DFT results

compound & symmetry & system & experimental value & theory & V/N [Å3/atom] \\
\hline
B2 CoGa & Pm-3m & - & volume = 11.98 Å³/atom (diffraction) & r2SCAN & 11.5 \\
ScIr$_{3}$H & Pm-3m & - & - & PBE & 12.8 \\
Mg2SnGeP4 & I-4 & - & - & r2SCAN & 23.5 \\
tungsten telluride & P-6m2 & - & - & r2SCAN+D4 & 28.5 \\
HgGa$_{2}$CrCl$_{8}$ & P-1 & - & - & r2SCAN+U & 28.4 \\
CaPb$_{2}$WO$_{6}$ & R3 & - & - & r2SCAN & 14.4 \\
Sr$_{2}$PI & R-3m & - & - & PET-OMat-S+D3(BJ) (machine-learned potential) & 33.5 \\
SiO2 & Cc & at 6 GPa & SiO2 (Cc) at ambient pressure: volume = 14.74 Å³/atom (diffraction) & Vashishta (force field) & 12.1 \\